DFT results

r2SCAN gives orthorhombic HfVPt2 (space group Imma) an electronic density of states near the Fermi level (within about 0.4 eV) of 0.729 states/eV per atom and an ω_max(Γ) of the simulation cell of 246.4 cm⁻¹.

r2SCAN gives monoclinic Na2HPO4 (space group P21/c) a modulus of elasticity in shear of 27.4 GPa, a Young's modulus (Y) of 69.3 GPa, a Poisson's ratio σ of 0.27, a density of 2.61 g/cm3, a K of 48.3 GPa and a universal anisotropy index A^U of 0.41. Experiment gives Na2HPO4 (nahpolite, P21/m) a density of 2.58 g/cm³.

r2SCAN predicts that monoclinic Y6GeAs2S3 (space group C2/m) has a mean energy of the filled arsenic 4s states measured from the Fermi level of -11.33 eV, a number of 4p electrons per arsenic atom in filled states of 3.9, a mean energy of the filled arsenic 4p states measured from the Fermi level of -3.19 eV, a number of 3p electrons per sulfur atom in filled states of 4.7 and a mean energy of the filled sulfur 3p states measured from the Fermi level of -5.12 eV.

r2SCAN+rVV10 gives AuTlSb (space group Pna21) a mean Bader charge on gold atoms of -0.61 e, a mean Bader charge on thallium atoms of 0.36 e and a mean Bader charge on antimony atoms of 0.25 e.

HSE06 predicts that monoclinic NbOICl2 (space group C2) has a calculated minimum direct energy gap of 2.14 eV, a calculated band gap including spin-orbit coupling of 2.04 eV and a calculated E_g^dir (with SOC) of 2.05 eV.

HSEsol gives cubic GdPd3 (space group Pm-3m) a ΔE_f of -1.00 eV/atom. As measured, it has a formation enthalpy of -319 kJ/mol, or -0.826 eV/atom (powder, direct synthesis calorimetry).

r2SCAN+rVV10 predicts that P63/mmc Zn(0001) on Fd-3m Ge(111) (remark: this method failed a lab check: work of separation) has a W_sep of 1.35 J/m².

r2SCAN gives orthorhombic CaCu4Al (space group Cmmm) an absorption cross section per unit volume of a small sphere in water from 400 to 700 nm of 33 μm²/μm³ and an absorption cross section per unit volume of a small sphere in water from 700 to 1350 nm of 2.4 μm²/μm³.

r2SCAN predicts that monoclinic Sc2GaSi (space group P21/m) has an rms Fermi velocity of 3.85 10⁵ m/s, a ħω_p,a of 2.83 eV, a plasma frequency along the b axis of 5.06 eV and a plasma energy along the c direction of 2.41 eV.

HSE06 predicts that a zinc monovacancy (V_Zn) in triclinic Ag2CdZn3Ga2S8 (space group P1) (1a site at (0.49, 0.83, 0.76)) (remark: further charges may be stable) has a trap level E_t − E_v (0/2+) of 0.43 eV, a trap depth E_c − E_t (0/2+) of 2.23 eV, a trap level E_t − E_v (-/0) of 0.77 eV, a trap depth E_c − E_t (-/0) of 1.89 eV, a trap level E_t − E_v (2-/-) of 0.78 eV and a trap depth E_c − E_t (2-/-) of 1.89 eV.

r2SCAN predicts that orthorhombic BaIr2B2 (space group Fddd) has a real part ε_1 of the complex permittivity for 633 nm light of 11 and an optical dielectric constant (imaginary part, 633 nm) of 11.

r2SCAN predicts that hexagonal ScNi6Ge6 (space group P6/mmm) has an imaginary part of the interband dielectric function at 3 eV of 13 and an imaginary part of the interband dielectric function at 5 eV of 13.

r2SCAN gives the (110) facet of orthorhombic MgB7 (space group Imma) (Mg-terminated, with 2 B beneath and, on the other side, terminated by 2 B, with B beneath) a γ_avg of 2.99 J/m², a filled surface-state position with respect to the VB maximum of 0.51 eV, an unoccupied surface-state position below the conduction band edge of 1.02 eV and an isotropic part of the mean tensile surface stress of 1.1 N/m.

r2SCAN+rVV10 gives CsInH (space group R-3m) an imaginary part of the interband dielectric function at 0.5 eV of 9.6, an imaginary part of the interband dielectric function at 0.75 eV of 7.1, an imaginary part of the interband dielectric function at 1 eV of 12, an imaginary part of the interband dielectric function at 1.25 eV of 9.9, an imaginary part of the interband dielectric function at 1.5 eV of 8.1 and an imaginary part of the interband dielectric function at 2 eV of 7.0.

r2SCAN+rVV10 shifted to the HSE06 gap gives monoclinic Rb3Dy2YS6 (space group C2/m) a refractive index n for 589 nm light polarised normal to (001) of 2.17, a n_a(589 nm) of 2.28 and a n_b(589 nm) of 2.28.

isotropic Eliashberg theory in r2SCAN predicts that orthorhombic ScGeSi (space group Cmcm) has a superconducting critical temperature T_c (isotropic Migdal–Eliashberg, r2SCAN, with any spin–orbit coupling correction) of 0.6 K.

HSE06+SOC predicts that the Si1−xGex (x = 0.1875)/Si1−xGex (x = 0.34375) interface, (001) orientation, at the in-plane lattice constant of Si0.75Ge0.25 has a conduction band offset (Si0.65625Ge0.34375 relative to Si0.8125Ge0.1875) of 0.127 eV, a valence band offset (Si0.8125Ge0.1875 relative to Si0.65625Ge0.34375) of -0.138 eV, a calculated E_g(Si0.8125Ge0.1875) of 1.007 eV and a calculated E_g(Si0.65625Ge0.34375) of 0.996 eV.

r2SCAN+rVV10 gives the (10-11) facet of trigonal AlGeTe3 (space group P-31m) (Te-terminated, with Al beneath) an outward relaxation of surface Te atoms relative to the slab center of -0.06 angstrom.

PBEsol gives Na2AgTlBr2Cl4 (space group P1) a volume of 26.1 Å^3/atom.

PBEsol gives tetragonal Ni2SnIn (space group P4/mmm) a bulk modulus of 131 GPa.

r2SCAN predicts that tetragonal LiPaAsN (space group P4/nmm) has a V_zz(Li) of -0.058 ×10²¹ V/m², a Li quadrupolar asymmetry parameter η_Q of 0.00, a modulus of the lithium nuclear quadrupole coupling e²Qq/h of 0.057 MHz, a highest zero-field quadrupole resonance frequency of the Li nuclei of 0.028 MHz, a V_zz(As) of 0.23 ×10²¹ V/m² and an As quadrupolar asymmetry parameter η_Q of 0.00.

HSE06 gives rhombohedral Ti2V3Rh (space group R-3m) a lowest optical-branch frequency at the BZ center (negative for an imaginary mode) of 171.2 cm⁻¹.

r2SCAN predicts that La2Ni3InGe4 (space group P-4m2) has a 5d-projected local density of states at the Fermi level per eV per lanthanum atom of 0.40, a 4f-projected local density of states at the Fermi level per eV per lanthanum atom of 0.092, a 3d-projected local density of states at the Fermi level per eV per nickel atom of 0.53, a 5s-projected local density of states at the Fermi level per eV per indium atom of 0.021, a 5p-projected local density of states at the Fermi level per eV per indium atom of 0.12 and a 4s-projected local density of states at the Fermi level per eV per germanium atom of 0.050.

r2SCAN predicts that MoAl5 (space group P6322) (at 600 K) has a frequency below which phonons contribute 50% of κ_L of 114 cm⁻¹ and a frequency below which phonons contribute 90% of κ_L of 289 cm⁻¹.